DFT results

As measured, IrBiSe (P213) has a density of 12.82 g/cm³ (pyrite type, 298 K, ordered, X-ray density). When ullmannite-type IrBiSe is calculated with r2SCAN, the E_above_hull is 0.0 meV per atom, the cohesive energy (E$_{coh}$) is 4.30 eV/atom, the mass density is 12.49 g/cm^3 and the formation enthalpy with spin-orbit coupling is -0.275 eV/atom.
When substitutional europium on the aluminum site in glassy Al$_{42.86}$N$_{14.29}$O$_{42.86}$ (at.%) is calculated with HSE06 (remark: this method failed its lab check in oxides; a learned potential made the glass), the σ[ε(0/-1)] over sites, level referenced to the VBM is 0.49 eV.
We ran r²SCAN+rVV10 on glassy P$_{8}$Se$_{92}$ (remark: a learned potential made the glass) and found that its harmonic heat capacity at 100 K is 0.233 J/g·K, its harmonic heat capacity at 150 K is 0.274 J/g·K, its harmonic heat capacity at 200 K is 0.295 J/g·K, its harmonic heat capacity at 250 K is 0.307 J/g·K, its harmonic heat capacity at 300 K is 0.314 J/g·K and its harmonic heat capacity at 400 K is 0.321 J/g·K.
When Ba2Rh2In (Immm) is calculated with r2SCAN, the interband part of Im ε(ω) at a photon energy of 0.5 eV is 32, the interband part of Im ε(ω) at a photon energy of 0.75 eV is 28, the interband part of Im ε(ω) at a photon energy of 1 eV is 22, the interband part of Im ε(ω) at a photon energy of 1.25 eV is 24, the interband part of Im ε(ω) at a photon energy of 1.5 eV is 19 and the interband part of Im ε(ω) at a photon energy of 2 eV is 15.
Experimentally, EuBr3·6H2O (P2/c) has a volume of 12.55 Å³/atom (293 K, diffraction). When EuBr$_{3}$·6H$_{2}$O (P2/c) is calculated with r²SCAN+rVV10, the V/N is 12.2 Å³/atom.
When WZnN$_{2}$ (P6$_{3}$/mmc) is calculated with r²SCAN shifted to the HSE06 gap, the theoretical absorption edge offset above E$_{g}$ is 1.43 eV, the direct-transition absorption onset at α = 10 × 10⁴ cm⁻¹ is 2.79 eV, the α$_{dir}$(589 nm) is 0.00 per μm and the limiting efficiency of a 0.5-micrometre-thick solar cell based on the direct absorption spectrum is 4.3 %.
As measured, W10O29 (P2/m) has a volume of 13.67 Å³/atom (diffraction). We ran PBEsol on Magnéli phase W$_{10}$O$_{29}$ and found that its V/N is 13.8 Å³/atom.
When La3Rh4Zn4 (Immm) is calculated with r2SCAN, the free-carrier plasma frequency is 3.40 eV, the RMS Fermi velocity is 4.32 ×10⁵ m/s, the λ × ρ$_{0}$ is 19.8 ×10⁻¹⁶ Ω m², the min. plasma freq. is 2.54 eV, the maximum Drude plasma frequency is 3.94 eV and the ρ$_{0λ}$ along the best axis is 15.0 ×10⁻¹⁶ Ω m².
As measured, V2B3 (Cmcm) has a formation enthalpy of -345.18 kJ/mol (298 K). We ran r2SCAN on V2B3 (Cmcm) and found that its formation energy per atom is -0.85 eV/atom.
We ran HISS on TlRb$_{2}$CsCl$_{6}$ (R3) and found that its minimum optical phonon frequency ω$_{min}$ at the Γ point (imaginary modes negative) is 40.22 1/cm.
When Sn$_{2}$Mg$_{2}$GeO$_{8}$(100) (C2/m) (10.0 Å film) is calculated with HSE06, the γ$_{surf}$ is 0.73 J/m2.
We ran r2SCAN on Pd$_{7}$Zr$_{3}$ (C2/m) and found that its PDOS(E$_{F}$) of zirconium 4d orbitals per eV per atom of Zr is 0.98 and its PDOS(E$_{F}$) of palladium 4d orbitals per eV per atom of Pd is 0.19.